Simulation summary

In the lab, Sr2CrSbO6 (P-1) shows an ordered moment of 2.368 μB (for Cr, 2 K, neutron powder diffraction).
Task: estimate the r²SCAN+U result for double perovskite Sr2CrSbO6 [I4/m, #87].
Answer: largest atom-resolved magnetic moment 2.43 μB, saturation magnetization 0.00 T and energetic preference for ferromagnetism over the lowest-lying alternative ordering -3 meV per magnetic atom

Task: estimate the r²SCAN result for CsNaThF6 [R-3, #148].
Answer: elastic shear modulus 15.1 GPa and modulus of elasticity 39.1 GPa

Task: estimate the r²SCAN result for PbTiF6 [Fm-3m, #225].
Answer: magnetization M 0.00 μB/atom

Q: What does a fit to the RPA's screening (on r²SCAN's bands) give for LiBaLaCl6 [P3, #143]?
A: The screening parameter is 1.31 Å⁻¹.

Q: What does the Bethe-Salpeter equation (on r²SCAN's bands) give for Rb3Zn3H2F7 [Pmmm, #47]?
A: The S1 exciton binding energy (BSE) is 0.904 eV, the energy separation from S1 to the first bright excitonic state is 0.000 meV, the energy of the first non-dark singlet exciton relative to the lowest singlet is 0.000 meV, the total oscillator strength of the first bright excitonic transition is 2.44 per nm³, the oscillator strength f of the lowest-energy bright exciton, maximized over light polarization is 7.3 per nm³ and the singlet–triplet exchange splitting of the lowest exciton is 518.0 meV.

Task: estimate the PBEsol result for AlBP2 [R3m, #160] (-0.8% uniaxial strain parallel to [0001]).
Answer: min. optical phonon freq. at Γ (imag. as negative) 127.2 1/cm

Q: What does PBEsol give for ordered Na1.5Li0.5O [Pn-3m, #224]?
A: The average volume per atom is 12.8 A^3/atom.

In the lab, ZrH2 (I4/mmm) shows a bulk modulus of 119 GPa (body-centred tetragonal, powder, synchrotron X-ray diffraction in diamond anvil cell).
Task: estimate the PBEsol result for epsilon-ZrH2.
Answer: bulk modulus B 141 GPa

When YI3 (R-3) is measured, the density is 4.62 g/cm³ (trigonal).
Task: estimate the r²SCAN+D4 result for YI3 [R-3, #148].
Answer: ρ_calc 4.48 g/cm3 and energy relative to competing phases -217 meV atom⁻¹

Q: What does PBEsol give for a substitutional Li impurity at the Na site (LiNa) in nitratine (NaNO3) [R-3c, #167] (substituted fraction x = 1/8)?
A: The substitution energy is -0.06 eV.

Experiment gives bulk Si3N4 (amorphous) a band gap of 5.0 eV (stoichiometric).
Q: What does PBE0@PBE give for the (0001) surface of beta-Si3N4 (slab thickness = 4.4 Å)?
A: The theoretical energy band gap is 3.35 eV.

Q: What does r²SCAN+rVV10 give for LiHgBS3 [Cc, #9]?
A: The ρ_calc is 4.28 g/cm3, the energy relative to competing phases is 37 meV atom⁻¹ and the cohesive energy is 3.65 eV/atom.

Task: estimate the r²SCAN result for BaSrTi2O6 [Fm-3m, #225].
Answer: ρ_calc 5.60 g/cm3, energy relative to competing phases 12 meV atom⁻¹ and cohesive energy 6.44 eV/atom

Task: estimate the r²SCAN+rVV10 result for PdSeS [P2_1/c, #14] (temperature: 300).
Answer: largest principal value of the lattice thermal conductivity tensor at 300 K from r²SCAN with van der Waals interactions 19.8 W/(m·K), isotopically pure average lattice thermal conductivity at 300 K (r2SCAN, BTE) 11.95 W/(m·K), r2SCAN+vdW average phonon linewidth-to-frequency ratio at 300 K 0.7 %, four-phonon scattering fraction for heat-carrying modes at 300 K from the Boltzmann transport equation with r2SCAN 9 % and Λ at κ_cum/κL = 0.5 (r2SCAN phonon BTE, 300 K) 61.8 nm

Task: estimate the r²SCAN+D4 result for GaTeCl [Pmn2_1, #31].
Answer: formation enthalpy -0.86 eV/atom

Q: What does PBE give for HfTa4C5 [P63/mmc]?
A: The ρ_calc is 13.82 g/cm3, the energy relative to competing phases is 24 meV atom⁻¹, the cohesive energy is 8.48 eV/atom and the DOS(EF) is 0.24 per eV per atom.

Q: What does r²SCAN give for BaB2C5 [C2, #5]?
A: The ρ_calc is 3.46 g/cm3, the energy relative to competing phases is 46 meV atom⁻¹ and the cohesive energy is 6.79 eV/atom.

Task: estimate the r²SCAN, of the electrons alone, at long wavelengths result for KLu2F7 [Cmmm, #65].
Answer: refractive index n 1.454 and birefringence Δn 0.015

Q: What does r²SCAN+rVV10 give for La3NbS6 [R-3c, #167]?
A: The ρ_calc is 5.15 g/cm3, the cohesive energy is 5.89 eV/atom and the DOS(EF) is 0.381 per eV per atom.

Task: estimate the PBE force theorem, mean field result for CoMn2F6 [P-31m, #162] (transition: Curie).
Answer: mean-field Curie temperature from the magnetic force theorem 357 K

Q: What does r²SCAN give for Ga2Al4O9 [P-3c1, #165] (temperature: 300, carriers: holes, doping: 19)?
A: The relative contribution of polar optical phonons to hole scattering in the pure crystal at 300 K is 93 %, the intrinsic hole–polar-phonon scattering rate at 300 K is 28.0 per ps, the μh (p = 10¹⁹ cm⁻³, 300 K, AMSET) is 9 cm²/(V s), the AMSET electrical conductivity at 300 K for a hole concentration of 10¹⁹ cm⁻³ is 15 S/cm and the deformation potential constant for holes is 1.5 eV.

Task: estimate the PBEsol result for ZrWTi2C4 [I-4m2, #119].
Answer: unit cell dimension a 4.397 Å, unit-cell parameter c 8.775 Å, ρ_calc 8.197 g/cm3 and average distance from each atom to its closest neighbor 2.174 Å

Task: estimate the r²SCAN result for Cs5S2Cl [P2_12_12_1, #19].
Answer: ρ_calc 3.81 g/cm3, energy relative to competing phases 21 meV atom⁻¹ and cohesive energy 2.79 eV/atom

Q: What does PBEsol give for RuIrGeSi [P4mm]?
A: The min. optical phonon freq. at Γ (imag. as negative) is 52.03 1/cm.